With PET-OMAD-S (machine-learned potential), we obtain for orthorhombic ordered W0.5Mo0.5N (100) (space group Pmm2, No. 25) (12.8 Å film) a surface energy per unit area of 1.95 J/m2. Calculations on cubic CaMn3Si4O12 (space group Im-3, No. 204) with r2SCAN+U yield a K0 of 257 GPa. Calculations on rhombohedral YPt3H (yttrium platinum hydride) (space group R3m, No. 160) with HSE06, intrinsic part, bands filled at 300 K yield a HSE06 SHC of 49 ħ/e S/cm and a HSE06 spin Hall conductivity with spin polarization parallel to the spin current of 54 ħ/e S/cm. Calculations on orthorhombic Sr2PbN (strontium lead nitride) (space group Cmcm, No. 63) with rev-vdW-DF2 yield a ρ of 6.30 g/cc, a ΔE vs. competing phases of 8 meV per atom and a N(EF) of 0.25 per eV per atom. Calculations on hexagonal intermetallic Ir3Cu (space group P-6m2, No. 187) with PET-OMAD-S (machine-learned potential) (remark: without LO-TO splitting) yield a maximum zone-center phonon frequency (no LO-TO splitting) of 237 1/cm. Calculations on rhombohedral SrCdBiH (strontium cadmium bismuth hydride) (space group R-3m, No. 166) with r²SCAN yield a magnetization M of 0.00 Bohr magnetons per atom. Experimentally, VO2 (monoclinic, P21/c) has a density of 4.65 g/cm³ (X-ray density). With r2SCAN+U, we obtain for cubic VO2 (vanadium oxide) (space group Im-3m, No. 229) a ρ of 1.70 g/cc, a ΔE vs. competing phases of 142 meV per atom and a N(EF) of 0.27 per eV per atom. Calculations on rhombohedral CdGeN2 (space group R3m, No. 160) with DFT-LDA (remark: without LO-TO splitting) yield a maximum zone-center phonon frequency (no LO-TO splitting) of 831 1/cm. Calculations on monoclinic Ra2AcBiO6 (radium actinium bismuth oxide) (space group P21, No. 4) with HSE yield a calculated band gap of 3.36 eV. With r²SCAN, we obtain for tetragonal Y2SnSi2 (yttrium tin silicide) (space group P4/mbm, No. 127) a ΔHf of -0.70 eV/atom. With r²SCAN, we obtain for Ti2ZnN MAX phase a ΔHf of -1.14 eV/atom. As measured, As (Cmce) has a density of 5.577 g/cm³ (arsenolamprite, X-ray density). As measured, As (R-3m) has a cohesive energy of 3 eV per atom. With r²SCAN, we obtain for orthorhombic As (space group Cmce, No. 64) a ρ of 5.05 g/cc, a ΔE vs. competing phases of 0 meV per atom and a cohesive energy of 2.87 eV/atom. With GGA-PBE, we obtain for trigonal intermetallic TiFeCo2Al2 (space group P-3m1, No. 164) a magnetization M of 0.00 Bohr magnetons per atom. With r²SCAN, we obtain for Ni4Ga5 (space group C2/m) a ρ of 8.41 g/cc, a cohesive energy of 4.03 eV/atom and a N(EF) of 0.388 per eV per atom. Calculations on SrCoF4 (space group I4/mcm) with r²SCAN yield a magnetization M of 0.50 Bohr magnetons per atom. Calculations on LaCrOTe2 (space group Pnma) with r²SCAN yield a magnetization M of 0.00 Bohr magnetons per atom. With PET-MAD-S 1.6+D3(BJ) (machine-learned potential), we obtain for a two-dimensional structure of monoclinic ordered As2S1.5Se1.5 (space group Cm, No. 8) (2 layers) a cleaving energy of 0.37 J/m2. With r²SCAN, we obtain for tetragonal KLiS (potassium lithium sulfide) (space group P4/nmm, No. 129) a magnetization M of 0.00 Bohr magnetons per atom. Calculations on cubic intermetallic ScAg2Ga (space group Fm-3m, No. 225) with r²SCAN yield a ΔHf of -0.31 eV/atom. Calculations on a two-dimensional structure of tetragonal Pt3Te2 (platinum telluride) (space group I4/mmm, No. 139) (3 layers) with PBE+D3(BJ) yield a cleaving energy of 0.80 J/m2. With PBEsol+DMFT at 600 K with a fixed double counting, paramagnetic, we obtain for cubic intermetallic ScFe2 (space group Fd-3m, No. 227) (double counting: fixed, kelvin: 600) a paramagnetic DMFT band gap of 0.0 eV, a correlation-induced mass enhancement calculated with DMFT of 2.4, a Sommerfeld coefficient γ per formula unit from DMFT of 39.4 mJ/(mol K²), a largest screened local moment along one axis from paramagnetic DMFT of 1.1 μB and a largest instantaneous local magnetic moment along one axis from DMFT of 2.07 μB. With BLYP, we obtain for monoclinic Ti3CN2 (space group C2/m, No. 12) (remark: doubtful: it includes the strain energy of another functional's geometry) a ΔHf of -1.66 eV/atom. Calculations on tetragonal ordered Mg0.75Zn0.25O (space group I4/mmm, No. 139) (+2.4% biaxial strain in the (001) plane) with rigid-ion Morse (force field) yield a strain energy of 9.956 meV per atom and a mean in-plane normal stress in the tension-positive convention of 6.626 GPa. As measured, RbCr(SO4)2 (P-3) has a saturation moment per atom of 0.25 μB (powder, 1.8 K, magnetisation against field). With r²SCAN, we obtain for monoclinic RbCr(SO4)2 (space group C2/m, No. 12) a highest magnetic moment on any atom of 2.38 μB, a saturation magnetization of 0.00 T and an E(lowest non-FM order) − E(FM) of -7.8 meV per magnetic atom.